Ca2AgGeSi2 (Fmmm) | r²SCAN | imaginary part of the dielectric constant due to interband transitions at 0.5 eV 8.0 | imaginary part of the dielectric constant due to interband transitions at 0.75 eV 11 | imaginary part of the dielectric constant due to interband transitions at 1 eV 19 | imaginary part of the dielectric constant due to interband transitions at 1.25 eV 13 | imaginary part of the dielectric constant due to interband transitions at 1.5 eV 9.1 | imaginary part of the dielectric constant due to interband transitions at 2 eV 13
Ti6TaAlC4 (P-6m2), neutral Ti vacancy (site 1 of 3), 48-atom cell, from the pure elements | r²SCAN | energy of formation 5.89 eV
Co5Zn2SiB2 (P4/mbm) | r²SCAN | resistivity–mean free path product along the worst axis 35.9 ×10⁻¹⁶ Ω m²
C16H20Cu2MgN2O22 (P-1, triclinic) | r2SCAN+rVV10 shifted to the HSE06 gap | direct absorption edge (α = 1 μm⁻¹) 3.66 eV | calculated onset–gap separation (E_onset − E_gap) 0.06 eV | direct absorption edge (α = 10 μm⁻¹) 3.71 eV | absorption coefficient at 589 nm from direct transitions 0.00 per μm | ideal solar cell efficiency for a 0.5 μm thick absorber with direct absorption only 0.7 %
SnHfO3 (R3m), -1.5% biaxial strain in the (0001) plane | GGA-PBEsol | lowest zone-centre optic mode frequency (negative when imaginary) 125.7 cm-1 | one-third of the trace of the high-frequency dielectric tensor 5.863 | zero-frequency electronic refractive index (directional average) 2.421 | optical anisotropy Δn (ne − no) -0.076
HfVBr6 (P-31m) | r2SCAN+U+rVV10 | cV(298 K) 0.270 J/(g K)
CuCo3Ti2 (R-3m, rhombohedral) | GGA-PBEsol | elastic stiffness coefficient c13 122.3 GPa | elastic stiffness coefficient c33 278.9 GPa | elastic stiffness coefficient c44 88.13 GPa | largest single-site spin moment (m_max) 0.527 μ_B | Hill-averaged Poisson ratio 0.295 | polycrystalline longitudinal elastic wave velocity vl 6.393 km/s
cubic perovskite MgAgF3 (Pm-3m, cubic) | r²SCAN | net spin moment 0.00 μ_B/atom
Ta3W2Mo3 (Imm2), -0.5% biaxial strain in the (010) plane | PET-MAD-S 1.6 (machine-learned potential) | strain energy Es 0.919 meV atom⁻¹ | average in-plane stress (σxx + σyy)/2 (tensile > 0) -1.700 GPa
VKF4 (Pna2_1, orthorhombic) | r2SCAN+U | conduction-band density-of-states effective mass 31 m0 | effective conduction band density of states (300 K) 4.2e+21 cm⁻³ | E(next same-spin CB) − E(lowest CB) 0.00 eV | hole DOS mass mdh 36 m0 | effective DOS Nv (T = 300 K) 5.4e+21 cm⁻³ | energy separation to the next valence band of the same spin 0.00 eV
CuLaY2 (P4mm, tetragonal) | HSE | E_f -0.06 eV/atom
PtBiSe (110) surface (P2_13, cubic) | r2SCAN+rVV10 | surface energy per unit area 0.82 J m⁻²
Sc2CoIr3Si4 (P-4m2) | r²SCAN | E_f -0.92 eV/atom
AuCs3I2 (Immm, orthorhombic) | r2SCAN+rVV10 | average volume per atom 52.9 Å³ per atom
tetragonal CdZnTe2 (100) [zincblende (110)]/chalcopyrite silver indium telluride (110) | r2SCAN+rVV10 with dielectric-dependent hybrid r2SCAN band edges (remark: not checked against measurements) | valence band discontinuity ΔEv (positive if higher in CdZnTe2) -0.27 eV | conduction band discontinuity ΔEc (positive if higher in CdZnTe2) 0.62 eV
GaMn3Cr2 (P-3m1, trigonal) | r²SCAN | volumetric mass density 6.53 g/cc | ΔE vs. competing phases 27 meV atom⁻¹ | E_coh 3.34 eV/atom | DOS at the Fermi level 0.60 per eV per atom
monoclinic aluminum niobate (001)/orthorhombic OsAs2 (010) | r2SCAN+rVV10 with HSE06 band edges | valence band discontinuity ΔEv (positive if higher in AlNbO4) -2.53 eV | conduction band discontinuity ΔEc (positive if higher in AlNbO4) 1.33 eV
GdScO3 (Pnma) | r²SCAN | thermal expansion coefficient along the a axis at 300 K 5.9 10⁻⁶/K | thermal expansion coefficient along the b axis at 300 K 5.5 10⁻⁶/K | lattice thermal expansion coefficient (1/c)(dc/dT) at 300 K 11.3 10⁻⁶/K; vs experiment: linear thermal expansion coefficient 10.9 10⁻⁶/K (orthorhombic perovskite, single crystal)
SnGeSSe (Pmn2_1, orthorhombic) | vdW-DF3-opt1 | effective mass of electrons 0.22 m0
ordered Ga0.75Al0.25N (Pm, monoclinic) | r²SCAN | phonon cutoff frequency 798 cm-1 | ωLO,max at Γ 798 cm-1 | average phonon frequency 448 cm-1 | Debye temperature from the first moment of the phonon density of states 860 K | largest phonon band gap 60 cm-1 | energy of zero-point lattice vibrations 83.3 meV atom⁻¹
Ga3Co2Mn (110) surface (P4/mmm, tetragonal) | r²SCAN | work function 4.69 eV
Cu5Au3 (Cmmm, orthorhombic) | GGA-PBEsol | lowest zone-centre optic mode frequency (negative when imaginary) 64.56 cm-1
Zn2Sr2As3 (010) surface (C2/m, monoclinic), Zn2Sr2As3-terminated, with Zn2Sr2As3 beneath, from the bulk band edges | HSE | E_vac − E_CBM 2.78 eV
KBa4O5 (Immm) | r2SCAN+rVV10 | smallest principal value of ħω_p 0.51 eV | second-highest principal plasma energy divided by the highest 0.20 | solar absorptivity of a planar surface 75 % | light transmittance τv of a layer of thickness 10 nm under daylight illumination 99 % | plasmonic figure of merit −ε′/ε″ at 633 nm 0.00 | 633 nm reflectivity 29 %
ScK2CsP2O8 (P-3m1, trigonal) | HSEsol | average volume per atom 14.4 Å³ per atom; vs experiment: volume 14.72 Å³/atom (293 K, diffraction)
BiSnIn (11-20) surface (P3m1, trigonal), 3.4 Å thick film | r²SCAN | calculated energy gap 0.00 eV
Tl2MoF5 (C2/c) | r2SCAN+U | energy above the convex hull 0.0 meV atom⁻¹ | volumetric mass density 6.88 g/cc | ΔEf with SOC -2.355 eV/atom
AlAg2BS4 (I-4, tetragonal) | HSE | calculated lowest direct band-gap energy E_dir 3.405 eV
GaAg2Ba4 (R-3m, rhombohedral), neutral Ag monovacancy, vs. pure elements, 28 atoms/cell | GGA-PBEsol | energy of formation 0.64 eV
CrPd6Al (Cmmm) | r²SCAN | shear modulus of elasticity 56.0 GPa | modulus of elasticity in tension 152 GPa | ν 0.35 | volumetric mass density 10.2 g/cc | inverse volume compressibility 171 GPa | universal anisotropy factor AU 1.4
Al2O3 (Pbca, orthorhombic) | r²SCAN | energy above the convex hull 52 meV atom⁻¹ | E_coh 6.40 eV/atom | volumetric mass density 4.03 g/cc; vs experiment: Al2O3 (hexagonal, R-3c): density 4 g/cm³; Al2O3 (phase not stated): cohesive energy 730 kcal/mol
Nb2Sn3S2Se8 (P3m1) | rev-vdW-DF2 | mean density of states in a window of roughly ±0.4 eV centred on EF 0.341 states/eV per atom